DFT results

Crystal & Symmetry & Case & measured & Method & Average volume per atom [A^3/atom] \\
\hline
N1 Ti1 & P$\bar{6}$2m & - & N1 Ti1 (Fm-3m): volume 9.49 Å³/atom (diffraction) & PET-OMat-S (machine-learned potential) & 10.6 \\
ZrRuCo4 & F-43m & +2% biaxial strain in the (001) plane & - & GGA-PBEsol & 12.7 \\